1. Ni₂W₂Si₃Ge in P4mm, #99: MACE-MPA-0 (machine-learned potential) (remark: without LO-TO splitting) highest zone-center phonon frequency 296 cm⁻¹
2. Ba4Ta2O9 in P63/m, -2.4% uniaxial strain along [1-100]: r2SCAN (remark: without LO-TO splitting) highest zone-center phonon frequency 810 cm⁻¹
3. Ir₃In₂Al in P4/mmm, #123: PBEsol (remark: without LO-TO splitting) highest zone-center phonon frequency 364 cm⁻¹
4. BaIrF₆ (barium hexafluoroiridate(IV)) in R3̄m, #166, +1.5% biaxial strain in the (11-20) plane, other dimensions held: SevenNet-l3i5 (machine-learned potential) (remark: without LO-TO splitting) highest zone-center phonon frequency 568 cm⁻¹
5. W₄Ir₃RhCo₂ in C2, #5: MACE-MPA-0 (machine-learned potential) (remark: without LO-TO splitting) highest zone-center phonon frequency 216 cm⁻¹
6. Sn₂Se₃ (tin sesquiselenide) in Cc, #9: r2SCAN+rVV10 (remark: without LO-TO splitting) highest zone-center phonon frequency 245 cm⁻¹
7. MgBeHg₂S₄ in I4̄2m, #121: PBEsol (remark: without LO-TO splitting) highest zone-center phonon frequency 500 cm⁻¹
8. Ga₂AlP₃ in I4̄m2, #119, at 3 GPa: r2SCAN (remark: without LO-TO splitting) highest zone-center phonon frequency 470 cm⁻¹
9. wurtzite GaN in P63mc, +1% biaxial strain in the (10-10) plane: WC (remark: without LO-TO splitting) highest zone-center phonon frequency 661 cm⁻¹ [experimental value: unstrained GaN (P63mc): highest zone-centre phonon = 692 cm⁻¹ (300 K, inelastic x-ray scattering)]
10. post-perovskite magnesium metagermanate in Cmcm, #63, -0.5% biaxial strain in the (100) plane: PBEsol (remark: without LO-TO splitting) highest zone-center phonon frequency 738 cm⁻¹ [experimental value: unstrained MgGeO3 (R-3): highest zone-centre phonon = 722 cm⁻¹ (powder, Raman and infrared spectroscopy)]
11. BaLaSe2F in P4/nmm: r2SCAN+rVV10 (remark: without LO-TO splitting) highest zone-center phonon frequency 309 cm⁻¹
12. AgInHfS₄ in Imma, #74: r2SCAN (remark: without LO-TO splitting) highest zone-center phonon frequency 363 cm⁻¹
13. VPtGa in P6̄2m, #189: PBEsol (remark: without LO-TO splitting) highest zone-center phonon frequency 253 cm⁻¹
14. HfRu₄Pt in F4̄3m, #216, on the lattice of HfCo4Pt: r2SCAN (remark: without LO-TO splitting) highest zone-center phonon frequency 460 cm⁻¹
15. ZnN₆ in P2₁/c, #14, -0.75% uniaxial strain along [010]: PET-OMAD-S+D3(BJ) (machine-learned potential) (remark: without LO-TO splitting) highest zone-center phonon frequency 2282 cm⁻¹
16. SnTiS₂Se₂ in P3m1, #156, at 2 GPa: r2SCAN+rVV10 (remark: without LO-TO splitting) highest zone-center phonon frequency 359 cm⁻¹
17. K(IF5)2(HF2) in I4/mcm: r2SCAN (remark: has imaginary modes; without LO-TO splitting) highest zone-center phonon frequency 1350 cm⁻¹
18. CdZn₄S₂Se₃ in R3m, #160: PET-OMat-S (machine-learned potential) (remark: without LO-TO splitting) highest zone-center phonon frequency 315 cm⁻¹
19. CsHSi₂O₅ in Pnma, #62: r2SCAN (remark: has imaginary modes; without LO-TO splitting) highest zone-center phonon frequency 1403 cm⁻¹
20. In4GaAs4Sb in I-4m2: PBEsol (remark: without LO-TO splitting) highest zone-center phonon frequency 234 cm⁻¹
21. InGa₄P₂As₃ in R3m, #160: r2SCAN (remark: without LO-TO splitting) highest zone-center phonon frequency 374 cm⁻¹
22. TiRhAl₅ in P4/mmm, #123: HISS (remark: without LO-TO splitting) highest zone-center phonon frequency 368 cm⁻¹
23. Heusler TiNi2Ga in Fm-3m: PET-OMat-S (machine-learned potential) (remark: without LO-TO splitting) highest zone-center phonon frequency 250 cm⁻¹
24. SnV₂O₆ in P3̄1m, #162: r2SCAN (remark: has imaginary modes; without LO-TO splitting) highest zone-center phonon frequency 739 cm⁻¹
25. FeSn₂F₆ in P1̄, #2: r2SCAN+U+rVV10 (remark: without LO-TO splitting) highest zone-center phonon frequency 414 cm⁻¹
26. Zn₂CdHgS₃Se in Amm2, #38, +2.25% biaxial strain in the (100) plane: Stillinger-Weber (force field) (remark: without LO-TO splitting) highest zone-center phonon frequency 423 cm⁻¹
27. GePb₂Si₂C₄Sn in P1, #1, +1% uniaxial strain along [001]: PBEsol (remark: without LO-TO splitting) highest zone-center phonon frequency 727 cm⁻¹
28. BNbO₄ in F4̄3m, #216, -1% biaxial strain in the (001) plane: r2SCAN (remark: without LO-TO splitting) highest zone-center phonon frequency 1144 cm⁻¹
29. SnGeO₄ in Pmmm, #47, +4.5% uniaxial strain along [100]: HSE06 (remark: without LO-TO splitting) highest zone-center phonon frequency 868 cm⁻¹
30. NbMo2RuN4 in P3m1: PET-MAD-S 1.6 (machine-learned potential) (remark: without LO-TO splitting) highest zone-center phonon frequency 603 cm⁻¹
31. La2Ge2Se in R-3m, at 8 GPa: HSE06 (remark: without LO-TO splitting) highest zone-center phonon frequency 223 cm⁻¹
32. PoGa2S4 in I4/m, +3.6% biaxial strain in the (001) plane, other dimensions held: PBEsol (remark: without LO-TO splitting) highest zone-center phonon frequency 390 cm⁻¹